First-principles data

* C16H18N2 (P-1): r2SCAN+rVV10 hole mass (at 3° from [11−1]) 0.50 m_e, hole mass (at 13° from [1−11]) 6.7 m_e, hole mass (at 13° from [1−1−1]) 20 m_e
* NH4Sn(SO4)F (P21/c), (010) surface, ending in SnO over SO, from the bulk band edges: r2SCAN+rVV10 surface electron affinity 2.1 eV
* orthorhombic Ca5Ge2P6 (Pbam), at 300 K: r2SCAN frequency below which heat is carried (50%) 67 cm-1, frequency below which heat is carried (90%) 159 cm-1
* rhombohedral Rb2Sn2O3 (R-3m), (0001) slab: r2SCAN surface ionization energy 2.7 eV
* rutile germanium oxide, +0.8% uniaxial strain along [110]: rigid-ion Morse (force field) volume 9 Å³ per atom [observed: unstrained GeO2 (P42/mnm): volume 9.26 Å³/atom (diffraction)]
* tetragonal SrRu2Zn2B (P4/mmm): r2SCAN quadrupole coupling size (Ru) 154 MHz, highest NQR line (Ru) 43.7 MHz, field gradient Vzz (Zn) -0.82 ×10²¹ V/m², field gradient's asymmetry (Zn) 0.00, quadrupole coupling size (Zn) 2.42 MHz, highest NQR line (Zn) 0.726 MHz
* YCuTeS (Cm): WC (remark: doubtful: it includes the strain energy of another functional's geometry) energy of formation -1.1 eV per atom
* tetragonal Mg2MoO4 (P4122), at 600 K: r2SCAN+U cubic forces at classical thermal displacements percent of harmonic 22, four phonon percent of heat carrying phonons scattering 5, tunnelling percent of conductivity 11
* monoclinic Cu2GeS3 (Cc): LDA energy of formation -0.4 eV per atom [observed: formation enthalpy -213.7 kJ/mol, or -0.3691 eV/atom (298 K, EMF with Cu4RbCl3I2 solid electrolyte)]
* AgF2 (Cmce), +0.5% biaxial strain in the (010) plane: HSE06+D3(BJ) volume 15 Å³ per atom [observed: unstrained AgF2 (Pbca): volume 13.80 Å³/atom (diffraction)]
* tetragonal lanthanum chromate(V) (LaCrO4) (I41/amd): r2SCAN+U energy of formation -2.8 eV per atom
* P63mc ZnO(10-10) on 6H SiC(0001)B: r2SCAN+rVV10 work of separation 3.60 J/m², shortest distance across 1.66 Å, interface dipole -0.79 eV
* Sc6Ni5Ru (Cmmm): r2SCAN absorption of a small sphere in water (400 to 700 nm) 19 μm²/μm³, absorption of a small sphere in water (700 to 1350 nm) 8.4 μm²/μm³
* monoclinic ScHfSi2 (P21/m): r2SCAN energy of formation -0.8 eV per atom
* monoclinic Ga6Se5S (Cm): PET-OMat-S+D3(BJ) (machine-learned potential) shear modulus (Hill average) 18.05 GPa, Young's modulus (Hill average) 45.28 GPa, highest zone-centre vibration of the computed cell 311.8 cm⁻¹, energy of mixing from GaS and GaSe in the R-3m structure 2.661 meV/atom, Poisson's ratio (Hill average) 0.254
* amorphous Ge26Te50Se24: r2SCAN+rVV10 (remark: a learned potential made the glass; this method failed its lab check; its conductivities tend to be low) Allen-Feldman thermal conductivity (100 K) 0.117 W/(m K), Allen-Feldman thermal conductivity (150 K) 0.122 W/(m K), Allen-Feldman thermal conductivity (200 K) 0.124 W/(m K), Allen-Feldman thermal conductivity (250 K) 0.125 W/(m K), Allen-Feldman thermal conductivity (400 K) 0.126 W/(m K), Allen-Feldman thermal conductivity (500 K) 0.126 W/(m K)
* sibirskite (CaBO2(OH)), (1 1 -2) slab: r2SCAN surface energy 0.6 J/m²
* Co3Ni (Pm-3m): r2SCAN (remark: metallic, and in good metals electrons carry most of the heat) electronic thermal conductivity by Wiedemann Franz at 300 K (PBEsol) 370 W/(m K), bulk over shear modulus 2.48, longitudinal sound speed 5.99 km/s, transverse sound speed 3.07 km/s, mean sound speed 3.44 km/s, Debye temperature 465 K, minimum lattice thermal conductivity 1.4 W/(m K)
* Na2PtC2 (P-3m1), electrons: HSE06 + SOC Seebeck coefficient at 900 K (doping 1e+18 per cm³) -208 μV/K, Seebeck coefficient at 900 K (doping 1e+19 per cm³) -317 μV/K, Seebeck coefficient at 900 K (doping 1e+20 per cm³) -166 μV/K
* monoclinic PdSnSb (P21/c): r2SCAN colour CIELAB (L*) 81, colour CIELAB (a*) 2, colour CIELAB (b*) -2, colour CIELAB (C*) 2
* SmNiGe2 (Cmcm): r2SCAN mean Bader basin volume (Sm) 18.6 Å³, mean Bader basin volume (Ni) 14.2 Å³, mean Bader basin volume (Ge) 19.8 Å³
* Y2Pd5PtSi (Cm): OFR2 (remark: doubtful: it includes the strain energy of another functional's geometry) energy of formation -0.9 eV per atom
* trigonal VTiS3Se (P3m1): r2SCAN+D3(BJ) density of states within about 0.2 eV of the Fermi level 0.303 states/eV per atom, spin polarisation near the Fermi level 56.29 %, shear modulus (Hill average) 26.92 GPa, Young's modulus (Hill average) 66.38 GPa, elastic constant C11 127.3 GPa, elastic constant C12 41.58 GPa
* tetragonal sodium thioantimonate: r2SCAN energy of formation -0.9 eV per atom